Calculated properties

## LiNi$_2$Si (Fm$\bar{3}$m, cubic)
r2SCAN results
net spin moment: 0.00 Bohr magnetons per atom

## fluorite-type platinum dialuminide (Fm$\bar{3}$m, cubic), pressurized to 4.5 GPa
PBEsol results
electron-phonon resistivity at 300 K: 6.5 μΩ cm

## ScNi$_2$Sn (P6$_3$/mmc, hexagonal)
r2SCAN results
mean atomic volume: 15.8 Å^3/atom
expt.: ScNi2Sn (Fm-3m): volume = 15.10 Å³/atom (diffraction)

## KCoS$_2$ (Cmcm, orthorhombic)
r2SCAN results
largest atom-resolved magnetic moment: 2.15 μ_B
J$_s$: 0.00 T
E(lowest non-FM order) − E(FM): -322.8 meV per magnetic atom

## lanthanum monoxide (P$\bar{3}$m1, trigonal)
PBE results
ρ: 5.39 g cm⁻³
E$_{coh}$: 6.44 eV per atom
density of states at the Fermi level: 0.07 per eV per atom

## Ba$_2$P$_7$Cl (P2$_1$/m, monoclinic), temperature: 300
Boltzmann equation in r²SCAN+rVV10 results
average κ$_L$ at 300 K (BTE, r2SCAN): 0.53 W/m·K

## ordered Zr$_{0.5}$Ti$_{0.5}$NCl (P2/m, monoclinic), nanosheet, 1-layer slab
PBE+D3(BJ) results
cleaving energy: 0.30 J/m^2

## BaCuSb (P6$_3$/mmc, hexagonal)
r²SCAN+rVV10 results
ρ: 6.22 g cm⁻³
energy relative to competing phases: -22 meV per atom
E$_{coh}$: 3.89 eV per atom
density of states at the Fermi level: 0.06 per eV per atom

## GaSb, doped with 10^18.85 cm⁻³ Be, grown at 550 °C with anion share 0.5
r²SCAN results
log10 of the hole concentration in cm⁻³: 18.88
thermodynamic supersaturation: -0.500 eV

## Rb$_3$Ag$_2$O$_4$ (Cmcm, orthorhombic)
r2SCAN results
theoretical band gap: 0.89 eV

## UReB$_4$ (Cmmm, orthorhombic)
time-dependent LDA results
TDDFT principal electron energy-loss peak position: 28.3 eV

## beryllium arsenide (P4$_2$/nmc, tetragonal)
r2SCAN results
formation energy: -0.17 eV per atom